According to revPBE, gamma-copper(I) iodide (space group F-43m, cubic) has a calculated lowest direct band-gap energy E_dir of 1.274 eV. Measurements on it find a band gap of 3.0 eV.
At the HSE06@PBE level, cubic BaSnO3 (space group Pm-3m) shows a calculated lowest direct band-gap energy E_dir of 2.955 eV. Experiment gives it a smallest direct gap of 3.5 eV (single crystal, onset of direct absorption, approximate, ellipsometry).
According to PBEsol, NaAlSi2O6 (space group C2/c) (on the lattice of NaScSi2O6) has a calculated lowest direct band-gap energy E_dir of 4.376 eV.
At the GW (G₀W₀@PBE) level, cassiterite (tin dioxide) shows a calculated lowest direct band-gap energy E_dir of 2.412 eV. Measurements on SnO2 (P42/mnm) find a band gap of 3.5 eV (n-type electrode).
According to PBE, BPS4 (boron thiophosphate) (space group I-4, tetragonal) has a calculated lowest direct band-gap energy E_dir of 2.582 eV. When BPS4 (alloy, Ibam) is measured, the band gap is 3.3 eV (UV-vis-NIR spectroscopy).
At the PBEsol level, K2NiF6 (space group Fm-3m) shows a calculated lowest direct band-gap energy E_dir of 1.651 eV.
According to LDA, MoW3Se4Te4 (space group Pm, monoclinic) (+2.4% uniaxial deformation along [100], cell otherwise fixed) has a calculated lowest direct band-gap energy E_dir of 0.932 eV.
According to WC, AlBNP (space group P3m1, trigonal) has a calculated lowest direct band-gap energy E_dir of 1.240 eV.
At the GW (G₀W₀@PBE) level, ZnSiN2 (zinc silicon nitride) (space group P3m1, trigonal) shows a calculated lowest direct band-gap energy E_dir of 2.026 eV.
According to non-SCC DFTB (tight binding), c-boron nitride (+0.5% (111) biaxial strain) has a calculated lowest direct band-gap energy E_dir of 8.814 eV. Measurements on BN (hexagonal (layered), P63/mmc) find a smallest direct gap of 6.42 eV (film, 300 K, photocurrent excitation spectroscopy).
At the PBEsol level, Al2GeSiO7 (space group Cm) shows a calculated lowest direct band-gap energy E_dir of 3.666 eV.
At the HSE06@PBE level, RbN3 (rubidium azide) (space group P4/mmm, tetragonal) shows a calculated lowest direct band-gap energy E_dir of 4.963 eV.
At the LDA level, delafossite copper gallium oxide (+2% biaxial strain in (0001), no Poisson relaxation) shows a calculated lowest direct band-gap energy E_dir of 1.752 eV. Experimentally, unstrained CuGaO2 (Pna21) has a band gap of 1.47 eV (powder, diffuse reflectance absorption edge).
At the HSE06 level, InSc2Y3N6 (space group P3m1, trigonal) shows a calculated lowest direct band-gap energy E_dir of 2.079 eV.
At the LDA level, rocksalt potassium fluoride shows a calculated lowest direct band-gap energy E_dir of 6.320 eV. When it is measured, the band gap is 10.7 eV (rocksalt).
According to r2SCANh, wurtzite AlP (space group P63mc) has a calculated lowest direct band-gap energy E_dir of 3.452 eV. In the lab, AlP (F-43m) shows a smallest direct gap of 3.6 eV (298 K, at zone centre).
At the PBEsol level, LiC (space group Immm) shows a calculated lowest direct band-gap energy E_dir of 3.418 eV.
According to LDA, α-germanium telluride (space group R3m, rhombohedral) (-1.2% (0001) biaxial strain) has a calculated lowest direct band-gap energy E_dir of 0.477 eV.
According to PBEsol0, cubic mercury telluride (space group F-43m, cubic) (2 GPa) has a calculated lowest direct band-gap energy E_dir of 0.513 eV. In experiments on HgTe (F-43m) at ambient pressure, the band gap is 0 eV (a semimetal, at an unstated temperature).
According to HSE06@PBE, Li3Sb (space group Fm-3m) (+3.6% shear strain between [001] and [110]) has a calculated lowest direct band-gap energy E_dir of 2.836 eV. In the lab, Li3Sb (Fm-3m) shows a smallest direct gap of 3.1 eV (film, optical).
According to PW91, ordered Ge0.75Si0.25 (space group P-3m1, trigonal) (remark: doubtful: the gap is so narrow that the bands may be crossed or inverted) has a calculated lowest direct band-gap energy E_dir of 0.046 eV.
According to PBEsol, Mg2Si (magnesium silicide) (space group Fm-3m, cubic) ([111] axis strained uniaxially by -1.2%) (remark: doubtful: the gap is so narrow that the bands may be crossed or inverted) has a calculated lowest direct band-gap energy E_dir of 1.859 eV. In the lab, unstrained Mg2Si (Fm-3m) shows a smallest direct gap of 2.17 eV (roughly, at 77 K, by reflectivity).
At the HSE06 level, SnHfS4 (space group P-3m1, trigonal) shows a calculated lowest direct band-gap energy E_dir of 2.467 eV.
According to rev-vdW-DF2, AlGa2BN4 (space group P-42m, tetragonal) (+2.25% biaxial strain in (001), no Poisson relaxation) has a calculated lowest direct band-gap energy E_dir of 2.589 eV.